{"formula": "Na3SbTe4", "sg": "I-43m", "xc": "r2SCAN+rVV10", "mean atomic volume [Å³ per atom]": 32}
{"formula": "delafossite GaCuO2", "experimental value": "volume 11.32 Å³/atom (diffraction)", "xc": "BLYP", "mean atomic volume [Å³ per atom]": 12}
{"formula": "Os4B5", "sg": "P63/mmc, #194", "xc": "DFT-r2SCAN", "mean atomic volume [Å³ per atom]": 10}
{"formula": "B2 IrAl", "sg": "Pm-3m", "case": "at 10 GPa", "xc": "PET-OMAD-S (machine-learned potential)", "mean atomic volume [Å³ per atom]": 13}